First-principles data

With r2SCAN, we obtain for Ca₄OS₃ in Pmn2₁ a formation energy of -2.45 eV/atom.
With r2SCAN, we obtain for Y₂Pd₃AuGa₄ in P-4m2 a states at the Fermi level of 0.54 per eV per atom.
Calculations on MgZn₇Ge₄ in P-43m with HSE06 yield a bulk modulus of 66 GPa.
Calculations on LiAlS₂ in P-4m2 with PBEsol yield a lowest optical phonon at the zone centre (negative if imaginary) of 134.4 cm⁻¹, a mean lattice thermal conductivity at 300 K of 29.85 W/(m K), a lattice thermal conductivity across the c axis at 300 K of 37.56 W/(m K), a lattice thermal conductivity along the c axis at 300 K of 14.42 W/(m K), a mean lattice thermal conductivity at 300 K with a single isotope of each element of 30.52 W/(m K) and a mean electronic relative permittivity of 4.403.
Calculations on TiS₃ in P2₁/m ([100], [010] shear strain component = +1.8%) with r²SCAN+D3(BJ) yield a computed band gap of 0.48 eV. When unstrained TiS3 (P21/m) is measured, the band gap is 1.0 eV.
Calculations on Ni₇Pd₂ in P-31m with PBEsol yield a volume of 11.5 Å³/atom.
With HSE06, we obtain for K3CdZn2F9 in P-3m1 a computed least direct gap of 6.22 eV and a computed band gap with spin-orbit coupling of 5.81 eV.
With HSE06, we obtain for the point defect C_O in KNa₂O(OH) in I4mm (2a (0, 0, 0.36)) a transition level above valence band (+2/+1) of 1.35 eV, a transition level below conduction band (+2/+1) of 2.50 eV, a transition level above valence band (+1/-1) of 3.09 eV, a transition level below conduction band (+1/-1) of 0.75 eV, a transition level above valence band (-1/-2) of 3.84 eV and a transition level below conduction band (-1/-2) of 0.01 eV.
Calculations on Sn₅S₂Se₂Te in R3m (at 2 GPa) with MS0 yield a volume of 25.9 Å³/atom.
Calculations on monolayer MoS2 on V(100) with r²SCAN+rVV10 (remark: the sheet didn't stay whole) yield a unrelaxed work of separation of 4.898 J/m², a spacing of 1.691 Å, a work function of the contact of 3.927 eV and a change of vacuum level on adding the sheet of 1.382 eV.
With r2SCAN, we obtain for Ca₂NiPt₂ in Immm (remark: metallic, and in good metals electrons carry most of the heat) an electronic thermal conductivity by Wiedemann Franz at 300 K of 51 W/(m K), a bulk over shear modulus of 2.41, a longitudinal sound speed of 4.15 km/s, a transverse sound speed of 2.15 km/s, a mean sound speed of 2.40 km/s, a Debye temperature of 264 K and a minimum lattice thermal conductivity of 0.64 W/(m K).
Calculations on Pb3ZrO5 in P21/m with r²SCAN+rVV10 yield a density of 8.37 g/cm³, an energy above competing phases of 26 meV/atom and a cohesive energy of 5.37 eV/atom.
With r²SCAN+rVV10, we obtain for tetragonal barium peroxide (001) covered by titanium dioxide (112) (I4₁/amd) a work of separation of 0.606 J/m², a shortest distance across of 2.75 Å and an interface dipole of 0.757 eV.
With r2SCAN, we obtain for Na2CdRh2O6 in C2/m a mean spins with what they induce (Rh) of 1 μB.
With HSE06, we obtain for V₅Mo in P-3m1 (+1.2% (0001) biaxial strain) a lowest optical phonon at the zone centre (negative if imaginary) of 132.7 cm⁻¹.
With HSE06, we obtain for Rb3LaSb2O8 in P-3m1 a computed least direct gap of 4.67 eV, a computed band gap with spin-orbit coupling of 4.64 eV and a computed least direct gap with spin-orbit coupling of 4.64 eV.
Calculations on Na₂CaCdSb₂ in Pmc2₁ with r²SCAN+rVV10 yield an energy above hull of 0.0 meV/atom, a cohesive energy of 2.64 eV/atom, a density of 4.45 g/cm³ and a formation energy with spin-orbit coupling of -0.740 eV/atom.
Calculations on the point defect Feᵢ in sapphire (Al₂O₃) with r²SCAN with HSE06 band edges (remark: further charges may be stable) yield a transition level above valence band (+4/+3) of 0.56 eV, a transition level below conduction band (+4/+3) of 7.53 eV, a transition level above valence band (+3/+2) of 2.08 eV, a transition level below conduction band (+3/+2) of 6.01 eV, a transition level above valence band (+2/+1) of 4.96 eV and a transition level below conduction band (+2/+1) of 3.14 eV.
With r2SCAN, we obtain for LaPdAl2 in Cmcm a bulk modulus of 81 GPa.
Calculations on AgAsS in Pnma with r²SCAN+rVV10 yield a shear modulus of 10 GPa and a Young's modulus of 28 GPa.
With r²SCAN+rVV10, we obtain for La₅Sb₂As₂ in Cmce an electrons per atom (filled shells, La 5d) of 2.1, an electrons per atom (filled shells, La 4f) of 0.2, a band centre from the Fermi level (filled shells, La 4f) of -1.88 eV, an electrons per atom (filled shells, Sb 5s) of 1.5, a band centre from the Fermi level (filled shells, Sb 5s) of -9.20 eV and an electrons per atom (filled shells, Sb 5p) of 3.7.
Calculations on ZnAl5 in Amm2 with r2SCAN yield a plasma frequency of 10.85 eV, a rms Fermi velocity of 13.8 ×10⁵ m/s, a resistivity times mean free path of 6.08 ×10⁻¹⁶ Ω m², a lowest plasma frequency of 10.40 eV, a highest plasma frequency of 11.45 eV and a resistivity times mean free path along best axis of 5.56 ×10⁻¹⁶ Ω m².
Calculations on tetragonal Ca₄Bi₂O (001) covered by hexagonal Pt₂Si₃ (0001) with r²SCAN+rVV10 (remark: this method failed a lab check: work of separation) yield a work of separation of 1.47 J/m².
Calculations on a (0 1 0) slab of SrNi₂Fe(PO₄)₃ in Imma (top layer a half-occupied layer of O, then a half-occupied layer of SrPO₂, a half-occupied layer of O and NiO₂, from the bulk band edges) with r²SCAN+U yield a surface electron affinity of 5.20 eV.